DFT results

| Crystal | Space group | Case | Functional | Remark | Result | measured |
|---|---|---|---|---|---|---|
| Zr₅Li | P4/mmm, tetragonal | - | MACE-MPA-0 (machine-learned potential) | - | volume per atom 22 A^3/atom | - |
| MoO3 | Pna21 | S on O's site, site 4a at 0.2 0.29 0.46 | r2SCAN with HSE06 band edges | further charges may be stable | spectral width of the emission at T = 300 K (h⁺ capture, initial q = +1) 0.43 eV | - |
| RaMn(PO₄)F₂ | P2₁/c, monoclinic | - | r2SCAN+U | - | energy above the convex hull 0.0 meV/atom; crystallographic density D_x 5.59 g/cm³; SOC-corrected formation energy -2.961 eV per atom | - |
| Ba2UO2(PO4)2 | P-1 | - | r²SCAN | - | occupation n_5p per Ba atom 5.9; occupied Ba 5p band center relative to the valence band maximum -10.12 eV; occupation n_6d per U atom 1.7; occupied U 6d band center relative to the valence band maximum -3.51 eV; occupation n_5f per U atom 2.6; occupied U 5f band center relative to the valence band maximum -1.73 eV | - |
| LaNi₄Ge₂ | I4/mcm, tetragonal | - | r²SCAN | - | R at λ = 450 nm 44 %; R at λ = 550 nm 45 %; R at λ = 633 nm 52 %; R at λ = 650 nm 53 % | - |
| a-H₂₇N₃₁Si₄₂ (2.262 g/cc) | - | - | r2SCAN with HSE06's shift | a learned potential made the glass; this method failed a lab check: refractive index | index of refraction at 633 nm 2.361 | - |
| Ba₂CaBi₂CuF₁₄ | C2/c, monoclinic | - | r2SCAN+U | - | energy above the convex hull 54 meV/atom; crystallographic density D_x 5.64 g/cm³; SOC-corrected formation energy -3.153 eV per atom | - |
| TlH₂F₃ | C2/c, monoclinic | - | r2SCAN + spin-orbit coupling | - | valence-band spin splitting 0.00 meV; α (VB spin splitting) 0.00 eV Å; conduction-electron spin splitting 0.00 meV; coefficient α of the linear-in-k spin splitting in the conduction band 0.00 eV Å | - |
| RhCu | I4₁/amd, tetragonal | - | r2SCAN+rVV10 | - | electronic density of states near the Fermi level (within about 0.2 eV) 1.240 states/eV per atom; average electron speed at the Fermi level 2.318 10⁵ m/s | - |
| MoO(HSO₄)(SO₄) | P2₁/c, monoclinic | - | r2SCAN+U+rVV10 | - | rigidity modulus 27.7 GPa; Young modulus 68.3 GPa; Poisson's ratio (μ) 0.23; crystallographic density D_x 3.28 g/cm³; inverse volume compressibility 37.5 GPa; universal anisotropy index (5G_V/G_R + K_V/K_R − 6) 2.1 | - |
| Co₂B(110) (I4/mcm)/Tl(0001) (P6₃/mmc) stack | - | - | r2SCAN+rVV10 | - | work of interfacial separation 2.20 J/m2; closest atomic contact across the interface 2.70 angstrom; work function of Co₂B minus that of Tl 1.47 eV | - |
| indium monoarsenide | - | - | r2SCAN+rVV10 | - | volume per atom 28 A^3/atom | volume 27.79 Å³/atom (diffraction) |
| Sc₆ZnSe₂ | P6̄2m, hexagonal | on the lattice of Sc6ZnTe2 | GGA-PBEsol | - | electronic density of states near the Fermi level (within about 0.2 eV) 1.394 states/eV per atom | - |
| CsLaTiS4 | P212121 | - | r2SCAN+rVV10 | - | average QTAIM charge of Cs 0.84 e; average QTAIM charge of La 1.94 e; average QTAIM charge of Ti 1.77 e; average QTAIM charge of S -1.14 e | - |
| RuIrS4 | P21/c | - | r²SCAN | - | ρλ along the worst axis 34.8 ×10⁻¹⁶ Ω m²; transport spin polarisation 9 % | - |
| BaCeCrN₄ | P2₁/m, monoclinic | - | r²SCAN | - | energy above the convex hull 8 meV/atom; atomization energy per atom 5.22 eV per atom; crystallographic density D_x 5.54 g/cm³ | - |
| Hf₂Cu₂AlSiAs₂ | P4̄m2, tetragonal | - | HSE | - | volume per atom 16 A^3/atom | - |
| Zr2FePt9 | P4/mmm | - | r²SCAN | - | principal component of the electric field gradient at the zirconium site -0.14 ×10²¹ V/m²; electric field gradient asymmetry η at the zirconium nucleus 0.07; abs(C_Q) for Zr 0.576 MHz; highest-frequency Zr NQR line 0.173 MHz; principal component of the electric field gradient at the iron site -1.17 ×10²¹ V/m²; electric field gradient asymmetry η at the iron nucleus 0.58 | - |
| MnScThO₅ | Pnma, orthorhombic | - | r2SCAN+U | - | calculated min. direct gap 1.24 eV | - |
| Y4O(NO3)(OH)9 | P21 | - | r²SCAN | - | elastic stiffness constant C46 2.1 GPa | - |
| ScZrCo2Si2 | Pmc21 | - | r²SCAN | - | average vacancy-set energy 2.46 eV | - |
| CuAl4InO8 | R3m | on the lattice of CuAl4GaO8 | SevenNet-0 (machine-learned potential) | - | lowest ω_opt(Γ) (< 0 if imaginary) 91.24 cm^-1 | - |
| potassium triniobate | Cmcm, orthorhombic | - | r²SCAN | - | Frohlich constant for electrons 3.60; electron polaron binding energy 247 meV; mean LO phonon frequency ω_LO 69 meV | - |
| Y₂Cu₃Zn | Fmmm, orthorhombic | - | r²SCAN | - | average QTAIM charge of Y 1.69 e; average QTAIM charge of Cu -0.89 e; average QTAIM charge of Zn -0.71 e | - |